Crystal & Symmetry & System & Theory & Result & measured \\
\hline
cubic MgTiIrPt & No. 216 & - & r2SCAN meta-GGA & theoretical E_gap with SO coupling 0.00 eV & - \\
monoclinic TaTe3 & No. 11 & - & HSE06 hybrid DFT & theoretical E_gap with SO coupling 0.00 eV & - \\
rhombohedral Re6P13 & No. 148 & - & HSE06 hybrid DFT & theoretical E_gap with SO coupling 0.00 eV & - \\
tetragonal Sc5SiTe4 & No. 87 & - & r2SCAN meta-GGA & theoretical E_gap with SO coupling 0.00 eV & - \\
orthorhombic Lu7Pd2Te2 & No. 44 & - & r2SCAN meta-GGA & theoretical E_gap with SO coupling 0.00 eV & - \\
tetragonal Sn5Te4S & No. 139 & - & HSE06 hybrid DFT & theoretical E_gap with SO coupling 0.00 eV & - \\
Na4U3RuN8 & R-3m & - & HSE06 hybrid DFT & theoretical E_gap with SO coupling 1.15 eV & - \\
HfZrCu2Si4 & P4mm & - & r2SCAN meta-GGA & theoretical E_gap with SO coupling 0.00 eV & - \\
cubic CsPo2O6 & No. 227 & - & HSE06 hybrid DFT & theoretical E_gap with SO coupling 0.00 eV & - \\
GaAlAs (Ga content 36.4%) & No. 216 & substitutionally disordered alloy & HSE06 hybrid DFT & theoretical E_gap with SO coupling 1.97 eV; theoretical smallest direct band-gap energy Eg,dir 2.23 eV; theoretical Eg bowing factor 0.06 eV & - \\
monoclinic La2IrGa3 & No. 8 & - & r2SCAN meta-GGA & theoretical E_gap with SO coupling 0.00 eV & - \\
monoclinic Ca3Au4Si2 & No. 12 & - & r2SCAN meta-GGA & theoretical E_gap with SO coupling 0.00 eV & - \\
tetragonal PuAuAs2 & No. 129 & - & r2SCAN meta-GGA & theoretical E_gap with SO coupling 0.00 eV & - \\
orthorhombic LiCe2HfS5 & No. 36 & - & r2SCAN meta-GGA & theoretical E_gap with SO coupling 0.00 eV & - \\
tetragonal Sr2Ag4InBi3 & No. 115 & - & HSE06 hybrid DFT & theoretical E_gap with SO coupling 0.00 eV & - \\
TaVB4 & Immm & - & r2SCAN meta-GGA & theoretical E_gap with SO coupling 0.00 eV & - \\
Cs2PdICl6 & I4/mmm & - & r2SCAN+rVV10 & theoretical E_gap with SO coupling 0.00 eV & - \\
Ba2SrSb2 & P4/mbm & - & HSE06 hybrid DFT & theoretical E_gap with SO coupling 0.07 eV & - \\
tetragonal TiTaSi2Sb2 & No. 99 & - & r2SCAN meta-GGA & theoretical E_gap with SO coupling 0.00 eV & - \\
monoclinic La2Ag3SnSe6 & No. 12 & - & r2SCAN+rVV10 & theoretical E_gap with SO coupling 0.00 eV & - \\
rhombohedral W2Cr3Si & No. 166 & - & r2SCAN meta-GGA & theoretical E_gap with SO coupling 0.00 eV & - \\
Cu2CdGeTe0.4Se3.6 & I-42m & random alloy & HSE06 hybrid DFT & theoretical E_gap with SO coupling 0.77 eV; theoretical Eg bowing factor 0.38 eV & - \\
hexagonal URuAl & No. 189 & - & r2SCAN meta-GGA & theoretical E_gap with SO coupling 0.00 eV & band gap 0 eV (a metal, no gap) \\
Ba0.1Sr0.9MoO4 & No. 88 & substitutionally disordered alloy & HSE06 hybrid DFT & theoretical E_gap with SO coupling 5.27 eV; theoretical Eg bowing factor 0.09 eV & - \\
orthorhombic AuZr6N4 & No. 63 & - & HSE06 hybrid DFT & theoretical E_gap with SO coupling 0.00 eV & - \\
tetragonal NaLi2HfF8 & No. 82 & - & r2SCAN meta-GGA & theoretical E_gap with SO coupling 0.00 eV & - \\
triclinic InGa3Sn & No. 2 & - & r2SCAN meta-GGA & theoretical E_gap with SO coupling 0.00 eV & - \\
Pb0.489Mg0.511Se & No. 225 & substitutionally disordered alloy & HSE06 hybrid DFT & theoretical E_gap with SO coupling 1.44 eV & - \\
monoclinic Au5Sn2Ge2 & No. 12 & - & r2SCAN meta-GGA & theoretical E_gap with SO coupling 0.00 eV & - \\
BaSrZn2Bi4 & I4mm & - & r2SCAN+rVV10 & theoretical E_gap with SO coupling 0.00 eV & - \\
monoclinic MnSnSe4 & No. 10 & - & r2SCAN+rVV10 & theoretical E_gap with SO coupling 0.00 eV & - \\
Ca6Cu2Sn7 & C2/m & - & r2SCAN meta-GGA & theoretical E_gap with SO coupling 0.00 eV & - \\